Bi3YbLi7 (I4mm) / r2SCAN+rVV10 / density 6.03 g/cm³ / energy above competing phases 49 meV/atom / cohesive energy 2.58 eV/atom / states at Fermi level 0.03 per eV per atom
CoSr2O3Cl (I4mm) / harmonic phonons (r2SCAN+U, with PBE+U's Born charges) / lowest optical phonon at Γ (negative if imaginary) by r2SCAN+U 88 cm⁻¹ / highest phonon at Γ without the LO shift by r2SCAN+U 678 cm⁻¹ / lowest phonon among the waves that double the cell (negative if imaginary) by r2SCAN+U 25 cm⁻¹ / most imaginary phonon (negative, or 0 if there is none) by r2SCAN+U 0 cm⁻¹ / top of the phonon spectrum by r2SCAN+U 701 cm⁻¹ / mean phonon frequency by r2SCAN+U 255 cm⁻¹
NaMn2O4 (C2/m) / GGA-PBE / density 4.16 g/cm³ / energy above competing phases 50 meV/atom / cohesive energy 4.75 eV/atom / states at Fermi level 0.13 per eV per atom
AgPO3 (R3) / GGA-PBE / volume 23.9 Å³/atom; vs experiment: AgPO3 (P21/c): volume = 13.24 Å³/atom (293 K, diffraction)